Crystal & Space group & Theory & K0 [GPa] & measured \\
\hline
CaSc₃Ni₈ & No. 160 & r2SCAN & 140 & - \\
RuPt8Ga7Sn8 & F-43m & r2SCAN & 120 & - \\
Tl₂SrTiS₄ & No. 18 & r2SCAN+rVV10 & 34 & - \\
C₂H₈Cl₆CuNZr & No. 14 & r2SCAN+rVV10 & 17 & - \\
Pb₂CdS₃ & No. 71 & PET-OMat-S (machine-learned potential) & 54 & - \\
HfTi₂Cu₃Ga₃ & No. 38 & PET-OMat-S (machine-learned potential) & 123 & - \\
defect chalcopyrite zinc gallium selenide & - & r2SCAN & 44 & ZnGa2Se4 (defect stannite, I-42m): bulk modulus 47 GPa (powder, 300 K, high-pressure X-ray diffraction) \\
Pd₂InO₄ & No. 88 & r2SCAN & 165 & - \\